Crystal & Space group & Case & Method & Remark & Result & experimental value \\
\hline
Zn$_2$ZrF$_8$ (zinc zirconium fluoride) & C2/m & - & DFT (r2SCAN) & without LO-TO splitting & highest optical phonon frequency at Γ 626 cm^-1 & - \\
PbCl$_2$ (lead chloride) & P2$_1$/m & - & SevenNet-l3i5 (machine-learned potential) & - & atomic volume 30.8 Å³ per atom & PbCl2 (Pnma): volume 25.91 Å³/atom (diffraction) \\
BrTeY & Pmmn & 2D form, 1 layer & r2SCAN+D3(BJ) & - & energy of cleavage 0.21 J/m² & - \\
cinnabar CdTe & P3$_1$21 & - & DFT (r2SCAN) & - & atomic volume 31.5 Å³ per atom & CdTe (F-43m): volume 34.01 Å³/atom (diffraction) \\
Cd$_3$In$_2$Cl$_8$ (cadmium indium chloride) & C2/m & - & r2SCAN+rVV10 & - & single-crystal elastic constant C44 5.3 GPa; single-crystal elastic constant C55 8.5 GPa; single-crystal elastic constant C66 0.3 GPa; single-crystal elastic constant C15 -0.4 GPa; single-crystal elastic constant C25 0.0 GPa; single-crystal elastic constant C35 0.8 GPa & - \\
Cr$_5$As$_4$ (chromium arsenide) & I4/m & - & DFT (r2SCAN) & - & shear modulus 48.1 GPa; E 114 GPa; Poisson coefficient 0.19; mass density 6.14 g/cm³; bulk modulus (K) 61.0 GPa; universal anisotropy factor A$_U$ 0.98 & - \\
TlZnSnBr$_5$ (thallium zinc tin bromide) & C2/c & - & r2SCAN+rVV10 & - & E_above_hull 56 meV per atom; E$_{coh}$ per atom 2.75 eV atom⁻¹; mass density 4.84 g/cm³; formation energy per atom including spin-orbit coupling -0.860 eV atom⁻¹ & - \\
MgTiRuIr & F-43m & +1% biaxial strain in the (111) plane & DFT (r2SCAN) & - & lowest ω$_{opt}$(Γ) (< 0 if imaginary) 157.7 cm^-1 & - \\
olivine Br$_4$Li$_2$Zn & - & - & r2SCAN shifted to the HSE06 gap & - & RI at 589 nm (along a) 1.85; index of refraction along b at a wavelength of 589 nm 1.85; refractive index n$_c$ at 589 nm 1.88 & - \\
clinosafflorite (As$_2$Co) & - & -0.5% uniaxial strain along [010] & DFT (PBEsol) & - & lowest ω$_{opt}$(Γ) (< 0 if imaginary) 101.7 cm^-1; average κ$_L$ at 300 K 27.84 W/(m K); isotropic average of the lattice thermal conductivity tensor at 300 K in the absence of isotopic disorder 27.84 W/(m K) & unstrained As2Co (P21/c): thermal conductivity 11.7 W/(m K) (polycrystal, 300 K, total thermal conductivity) \\
KCdCoCl$_5$ (potassium cadmium cobalt chloride) & C2/c & - & r2SCAN+U+rVV10 & - & hole effective mass at 2° from the a axis 1.8 m_e; effective hole mass along a direction tilted 2° from the normal to the a–b plane 6.7 m_e; m$_h$* (∥ b) 41 m_e & - \\
ferroelectric LiNbO3 & R3c & Co on Li's site & hybrid DFT (HSE06) & further charges may be stable & (+1/0) charge transition level above the VBM 4.41 eV; (+1/0) charge transition level below the CBM 0.71 eV & - \\
Hf$_3$TiN (hafnium titanium nitride) & C2/m & - & DFT (r2SCAN) & - & magnitude of the N quadrupole coupling constant 0.224 MHz; maximum nitrogen nuclear quadrupole resonance (NQR) frequency 0.189 MHz & - \\
MoNBr2 & Ama2 & - & r2SCAN+U+rVV10 & the magnetic order is undecided & maximum on-site magnetic moment 0.51 Bohr magnetons; net magnetization 0.12 T; energy of the lowest non-ferromagnetic order relative to the ferromagnetic state 0.0 meV per magnetic atom & - \\
La5Si3O13 & P63/m & - & r2SCAN shifted to the HSE06 gap & - & calculated offset of the absorption onset above the band gap 0.38 eV; photon energy at which the direct absorption coefficient reaches 10 μm⁻¹ 0.89 eV; coefficient of direct absorption for 589 nm light 7.8 per μm; photovoltaic efficiency limit of a 0.5 μm film from direct optical transitions 10.0 % & - \\
Ca-Ni-Pd-Pt compound Ca$_3$Ni$_2$PdPt$_6$ & R$\bar{3}$m & - & DFT (r2SCAN) & - & 3d orbital population per Ni atom (occupied states) 8.8; occupied Ni 3d band centre relative to E$_F$ -1.64 eV; 4d orbital population per Pd atom (occupied states) 9.4; occupied Pd 4d band centre relative to E$_F$ -2.96 eV; 5d orbital population per Pt atom (occupied states) 9.1; occupied Pt 5d band centre relative to E$_F$ -3.41 eV & - \\
Cl$_9$SSb & R$\bar{3}$m & - & r2SCAN+rVV10 & - & E_above_hull 0.0 meV per atom; E$_{coh}$ per atom 2.30 eV atom⁻¹; mass density 2.71 g/cm³; formation energy per atom including spin-orbit coupling -0.692 eV atom⁻¹ & - \\
CeRu4As12 & Im-3 & - & DFT (r2SCAN) & - & single-crystal elastic constant C11 269 GPa; single-crystal elastic constant C12 71.0 GPa; single-crystal elastic constant C44 83.0 GPa & - \\
Ca$_8$Ge$_{11}$O$_{32}$Pd & C2/m & - & hybrid DFT (HSE06) & - & net magnetic moment μ 0.00 μB/atom & - \\
C16H12Cu2HgI4N2S & C2/c & - & r2SCAN+rVV10 & - & EFG tensor eigenvalue V$_{zz}$ for N -5.29 ×10²¹ V/m²; η$_Q$(N) 0.24; magnitude of the N quadrupole coupling constant 2.61 MHz; maximum nitrogen nuclear quadrupole resonance (NQR) frequency 2.11 MHz; EFG tensor eigenvalue V$_{zz}$ for Cu -4.23 ×10²¹ V/m²; η$_Q$(Cu) 0.28 & - \\
ZrPtSn$_2$S$_8$ (zirconium platinum tin sulfide) & C2/m & - & DFT (PBEsol) & doubtful & directionally averaged hole effective mass (harmonic mean) 0.903 m_e & - \\
AcGaF$_6$ (actinium gallium fluoride) & R$\bar{3}$m & at 12 GPa & r2SCAN+SOC & - & calculated E$_g$ 7.79 eV & - \\
Gd-Pt-In compound GdPt$_2$In & P6$_3$/mmc & - & DFT (r2SCAN) & - & density of states at the Fermi energy 0.48 per eV per atom & - \\
Ni-Pt-Zn compound Ni$_3$PtZn$_4$ & Pmmm & - & DFT (r2SCAN) & - & plasma energy 6.10 eV; square root of the mean-square Fermi velocity 8.03 ×10⁵ m/s; ρλ 11.2 ×10⁻¹⁶ Ω m²; smallest intraband plasma frequency 5.20 eV; largest principal plasma frequency 7.53 eV; electrical resistivity times electron mean free path (ρ·λ) for transport along the best axis 7.33 ×10⁻¹⁶ Ω m² & - \\
GeRb$_2$S$_3$ & C2/m & - & hybrid DFT (HSE06) & - & clamped-ion dielectric permittivity ε(∞) 3.40; n 1.84; n$_{max}$ − n$_{min}$ 0.138; sub-bandgap reflectance 0.088; electronic polarizability α$_e$ 19.1 Å³ per formula unit & - \\
amorphous Ti39Ga31Nb20Al10 oxide & - & - & r2SCAN+rVV10 & a learned potential made the glass & ρ 4.465 g/cm³; E 112.548 GPa; average cation coordination 5.316; bond length (mean) 1.933 Å; per-atom formation energy -2.822 eV atom⁻¹ & - \\
BaBiCuTe$_3$ (barium bismuth copper telluride) & P2$_1$/m & - & r2SCAN+rVV10 shifted to the HSE06 gap & - & long-wavelength limit of the optical refractive index n$_∞$ 3.28; clamped-ion dielectric permittivity ε(∞) 10.8; refractive index at 589 nm 4.13; static electronic birefringence 0.198; Δn at 589 nm 0.693; photon energy at which the direct absorption coefficient reaches 1 μm⁻¹ 1.85 eV & - \\
Th$_2$CoC (thorium cobalt carbide) & Cmcm & - & DFT (r2SCAN) & - & maximum ρλ over the transport axes 103 ×10⁻¹⁶ Ω m² & - \\
Cu7P & Fm-3m & - & DFT (r2SCAN) & - & free-carrier plasma energy without interband screening 5.52 eV; lowest plasmon energy ħω_pl 15.05 eV; plasmonic FOM (−Re ε/Im ε) at 633 nm 1.2; solar absorptance at zero transmittance 24 %; luminous transmittance of a 10 nm thick film 27 %; average interband contribution to Im(ε) in the 800–2500 nm range 68 & - \\
MgSO4 & Pnma & - & DFT (r2SCAN) & - & bulk modulus B$_0$ 77 GPa & MgSO4 (Cmcm): bulk modulus 64.11 GPa (neutron powder diffraction to 6.4 GPa at room temperature) \\
orthorhombic La$_4$Ni$_3$O$_{10}$ & Cmce & (001) surface plane, half a plane of O termination above O & DFT (r2SCAN) & - & perpendicular relaxation of the outermost oxygen atoms away from the slab's central plane -0.34 Å & - \\
Ge$_8$S$_3$Se$_3$Sn$_2$Te$_4$ & Amm2 & - & PET-MAD-S 1.6 (machine-learned potential) & - & atomic volume 25.3 Å³ per atom & - \\